Calculated properties

At the DFT (r2SCAN) level, the (10-10) surface of Zr2N2Se in P63/mmc (ending in half a plane of Se over ZrN, from the bulk band edges) shows a surface electron affinity of 4.59 eV. Measurements on ZnSe (F-43m) find a surface electron affinity of 4.09 eV (300 K). At the DFT (r2SCAN) level, zinc-blende ZnSe(100) surface (a half layer of Zn termination above Se, from the bulk band edges) shows a surface electron affinity of 3.75 eV. According to hybrid DFT (HSE06), the (10-10) surface of Rb3W2Cl9 in P63/mmc (ending in half a plane of RbCl over 2 Cl, from the bulk band edges) has a surface electron affinity of 2.12 eV. According to r2SCAN+D3(BJ), the (001) surface of CaV2O6 in C2/c (8.3 Å film) has a surface electron affinity of 4.13 eV. According to vdW-DF-C09, Br2Cl4PdTl2(100) surface in I4/mmm (slab thickness = 13.9 Å) has a surface electron affinity of 6.29 eV. According to r2SCAN+rVV10, CdCu2GeSe2Te2(001) surface in C2 (a half layer of Cd termination above Te, from the bulk band edges) has a surface electron affinity of 4.61 eV. In experiments on MoTe2 (P63/mmc), the surface electron affinity is 4.14 eV (film, 5.6 nm, UPS valence edge combined with the Tauc gap). At the r2SCAN+rVV10 level, a (0001)-oriented surface of molybdenum(IV) telluride (MoTe2) in P63mc (Te termination above Mo, Te and Te, from the bulk band edges) shows a surface electron affinity of 4.13 eV. At the r2SCAN+rVV10 level, Cd2Hg2MgSe5(001) surface in I-4m2 (a half layer of Hg termination above Se and Hg, from the bulk band edges) shows a surface electron affinity of 5.01 eV. According to hybrid DFT (HSE06), the (010) surface of Ni(O2)2F2 in Pca21 (ending in half a plane of O over O, F, Ni, O, OF, OF, O, Ni, F, O, 2 O and O, from the bulk band edges) has a surface electron affinity of 5.04 eV. At the r2SCAN+U level, the (10-1) surface of Na3VF6 in P21/c (ending in F over F, from the bulk band edges) shows a surface electron affinity of 3.83 eV. According to DFT-PBEsol, the (110) surface of RbK2P in Fm-3m (14.0 Å film) has a surface electron affinity of 2.16 eV. At the DFT (r2SCAN) level, the (001) surface of BaCuP2O7 in P-1 (ending in CuPO3 over O, from the bulk band edges) shows a surface electron affinity of 5.61 eV. According to hybrid DFT (HSE06), ordered Sc2Se0.5S2.5(100) surface in C2/m (Sc termination above 2 S, from the bulk band edges) has a surface electron affinity of 4.89 eV. According to r2SCAN+U, Ge2MnO7Sr2(110) surface in P-421m (a half layer of Mn termination above 2 O, from the bulk band edges) has a surface electron affinity of 2.30 eV. According to hybrid DFT (HSE06), ClCsMn2O7V2(001) surface in Pma2 (Cs termination above 2 O, from the bulk band edges) has a surface electron affinity of 0.87 eV. At the hybrid DFT (HSE06) level, InS6Tb3(100) surface in Pnnm (S termination above a half layer of Tb, TbS and 2 S, from the bulk band edges) (remark: 4f levels left out) shows a surface electron affinity of 4.39 eV.